{"compound": "KLiCN2", "space_group": "P2/c", "method": "r²SCAN shifted to the HSE06 gap", "direct absorption onset at α = 1 μm⁻¹ [eV]": 5.73, "theoretical absorption threshold measured from the band-gap energy [eV]": 0.82, "direct absorption onset at α = 10 μm⁻¹ [eV]": 6.08, "direct absorption coefficient at 589 nm [per μm]": 0.00, "ideal solar cell efficiency for a 0.5 μm thick absorber with direct absorption only [%]": 0.0}
{"compound": "ordered Si0.5Ge0.25Sn0.25", "space_group": "R-3m", "system": "B_Si defect (next to 3 Ge and 1 Sn), sublattice concentration 1/16", "method": "DFT (r2SCAN)", "a [angstrom]": 4.043, "c-axis length [angstrom]": 40.08, "average of the 4 shortest interatomic distances from the doping site [angstrom]": 2.253, "per-atom volume change ΔV/V_0 [%]": -2.632}
{"compound": "Ba3SnN", "space_group": "P6_3/mmc", "method": "r²SCAN+rVV10", "bulk modulus B_0 [GPa]": 26}
{"compound": "HgAlBr4", "space_group": "P-1", "method": "r²SCAN+rVV10", "formation energy per atom [eV per atom]": -1.22}
{"compound": "Ta2Nb4SbS7", "space_group": "Pm", "method": "DFT (r2SCAN)", "elastic shear modulus [GPa]": 39, "Young's modulus of elasticity [GPa]": 101}
{"compound": "Au2InAl2", "space_group": "P6_3/mmc", "method": "DFT (r2SCAN)", "imaginary part of the interband dielectric function at 0.5 eV": 74, "imaginary part of the interband dielectric function at 0.75 eV": 59, "imaginary part of the interband dielectric function at 1 eV": 50, "imaginary part of the interband dielectric function at 1.25 eV": 25, "imaginary part of the interband dielectric function at 1.5 eV": 14, "imaginary part of the interband dielectric function at 2 eV": 14}
{"compound": "Rb2CdZn2O4", "space_group": "C2/m", "method": "hybrid DFT (HSE06)", "theoretical band-gap energy [eV]": 2.59}
{"compound": "Sn4SbAsSe2", "space_group": "P2/m", "method": "r²SCAN+rVV10", "theoretical band-gap energy [eV]": 0.00}
{"compound": "LaAg2In2", "space_group": "I4/mmm", "method": "LAK", "theoretical band-gap energy [eV]": 0.00}
{"compound": "ordered Hf0.5Ti0.5Ir", "space_group": "Cmcm", "method": "DFT (r2SCAN)", "imaginary part of the interband dielectric function at 0.5 eV": 40, "imaginary part of the interband dielectric function at 0.75 eV": 27, "imaginary part of the interband dielectric function at 1 eV": 28, "imaginary part of the interband dielectric function at 1.25 eV": 29, "imaginary part of the interband dielectric function at 1.5 eV": 30, "imaginary part of the interband dielectric function at 2 eV": 23}
{"compound": "Ca2Ir4CdSi3", "space_group": "P-4m2", "method": "DFT (PBEsol)", "lowest optical phonon frequency at Γ (imaginary shown as negative) [1/cm]": 56.42}
{"compound": "BaPbCl", "space_group": "R-3m", "method": "SevenNet-0+D3(BJ) (machine-learned potential)", "remark": "without LO-TO splitting", "maximum zone-center phonon frequency (no LO-TO splitting) [1/cm]": 143}
{"compound": "larnite (dicalcium silicate)", "method": "evGW0", "theoretical band-gap energy [eV]": 8.23}
{"compound": "Al2SnO5", "space_group": "Cmcm", "method": "DFT (r2SCAN)", "electron occupation of the 3p subshell per aluminum atom": 0.7, "occupied Al 3p band centre relative to the VBM [eV]": -3.26, "electron occupation of the 5s subshell per tin atom": 0.6, "occupied Sn 5s band centre relative to the VBM [eV]": -6.36, "electron occupation of the 5p subshell per tin atom": 0.9, "occupied Sn 5p band centre relative to the VBM [eV]": -3.73}
{"compound": "C4H6I2N2Zn", "space_group": "Cmcm", "method": "HSE06+D3", "theoretical min. direct gap [eV]": 5.125}
{"compound": "Fr2KGdI6", "space_group": "Fm-3m", "method": "r²SCAN+rVV10", "VBM offset between the two spin channels [eV]": 0.01, "onset of opposite-spin states above the bottom of the conduction band [eV]": 0.71}
{"compound": "barium triselenide", "space_group": "P-42_1m", "system": "uniaxial [100] strain of +2.4%", "method": "DFT (PBEsol)", "lowest optical phonon frequency at Γ (imaginary shown as negative) [1/cm]": 56.76, "direction-averaged lattice contribution to the thermal conductivity at 300 K [W/mK]": 1.035, "300 K lattice thermal conductivity (LTC) transverse to the c axis [W/mK]": 1.028, "c-axis κ_lat at 300 K [W/mK]": 1.048, "mean κ_lat of the monoisotopic crystal at T = 300 K [W/mK]": 1.041, "lab value": "unstrained BaSe3 (P-421m): thermal conductivity 1.07 W/(m K) (polycrystal, 295 K, total thermal conductivity of a semiconductor)"}
{"compound": "4H-silicon carbide", "system": "vanadium-for-Si substitution paired with a B-for-C substitution", "method": "hybrid DFT (HSE06)", "total magnetic moment in charge state 0 [Bohr magnetons]": 0, "total magnetic moment in charge state -1 [Bohr magnetons]": 1, "total magnetic moment in charge state -2 [Bohr magnetons]": 2}
{"compound": "magnesium polonide", "space_group": "F-43m", "method": "hybrid DFT (HSE06)", "theoretical minimum direct band gap [eV]": 1.88, "theoretical SOC-corrected band gap [eV]": 1.07, "theoretical minimum direct band gap with spin-orbit coupling [eV]": 1.07}
{"compound": "Gd3GaO6", "space_group": "Cmc2_1", "method": "derived from displacements and Berry phases for the dielectric response (r²SCAN)", "mean polar phonon frequency [1/cm]": 228}
{"compound": "CaU3P4", "space_group": "Cmmm", "method": "DFT (r2SCAN)", "saturation magnetization [T]": 0.47, "electron spin polarisation at ε_F [%]": 76}
{"compound": "rhombohedral CaGa2As2 (11-20)/tetragonal Cu2HgSiTe4 (001) heterointerface", "method": "r²SCAN+rVV10 with HSE06 band edges", "valence-band offset (CaGa2As2 minus Cu2HgSiTe4) [eV]": 0.98, "conduction-band offset (CaGa2As2 minus Cu2HgSiTe4) [eV]": 0.68}
{"compound": "NASICON-type AgHf2(PO4)3", "method": "DFT (r2SCAN)", "Ag-site V_zz [×10²¹ V/m²]": -3.90, "η_Q(Ag)": 0.00, "Hf-site V_zz [×10²¹ V/m²]": -1.64, "η_Q(Hf)": 0.00, "absolute value of the nuclear quadrupole coupling constant of hafnium [MHz]": 133, "Hf NQR frequency ν_NQR (highest line) [MHz]": 28.6}
{"compound": "zinc hexafluorotitanate", "space_group": "R-3", "system": "valence-band holes", "method": "r²SCAN+SOC", "peak thermoelectric power factor per relaxation time at 300 K [×10¹⁰ W/(m K² s)]": 33, "peak thermoelectric power factor per relaxation time at 600 K [×10¹⁰ W/(m K² s)]": 43, "peak thermoelectric power factor per relaxation time at 900 K [×10¹⁰ W/(m K² s)]": 42}
{"compound": "Sc3PbC", "space_group": "Pm-3m", "method": "DFT (r2SCAN)", "C11 [GPa]": 225, "C12 [GPa]": 43.5, "C44 [GPa]": 79.3}
{"compound": "tetragonal SnF4 (001) on a cubic SrZrO3 (100) substrate", "method": "r²SCAN+rVV10", "ideal work of separation [J m-2]": 0.654, "shortest interatomic distance across the interface [angstrom]": 2.31, "dipole-induced potential shift at the interface [eV]": 2.13}
{"compound": "CaTi4O8", "space_group": "P-1", "method": "r²SCAN+U", "net magnetic moment μ [μB/atom]": 0.00}
{"compound": "BiOAt", "space_group": "P4/nmm", "method": "r²SCAN+rVV10", "absolute value of the nuclear quadrupole coupling constant of oxygen [MHz]": 0.920, "O NQR frequency ν_NQR (highest line) [MHz]": 0.276, "At-site V_zz [×10²¹ V/m²]": 3.38, "η_Q(At)": 0.00}
{"compound": "Pt5PbP", "space_group": "P4/mmm", "system": "under biaxial strain of -1.2% in the (110) plane", "method": "r²SCAN+rVV10", "average DOS within approximately ±0.2 eV of the Fermi level [states/eV per atom]": 0.348, "strain energy [meV per atom]": 5.808, "mean in-plane stress (negative in compression) [GPa]": -4.781}
{"compound": "Ba2Ag(PO4)2", "space_group": "C2/m", "system": "T = 300 K", "method": "DFT (r2SCAN)", "wavenumber below which modes carry 50% of the heat in a polycrystal with 100 nm grains [1/cm]": 54, "wavenumber below which modes carry 90% of the heat in a polycrystal with 100 nm grains [1/cm]": 163}
{"compound": "ErWC2", "space_group": "Pnma", "method": "DFT (r2SCAN)", "unscreened plasma energy of the conduction electrons [eV]": 3.34, "lowest of the three principal unscreened plasma energies [eV]": 2.53, "lowest plasmon frequency [eV]": 17.38, "α_s (opaque sample) [%]": 50, "fraction of daylight transmitted by a 10-nm-thick film [%]": 26, "spectral width of the indefinite-permittivity range [eV]": 0.00}
{"compound": "V5W4Fe", "space_group": "P4/mmm", "method": "DFT (r2SCAN)", "spectral width of the indefinite-permittivity range [eV]": 0.00, "interband ε_2 averaged over 800–2500 nm": 47}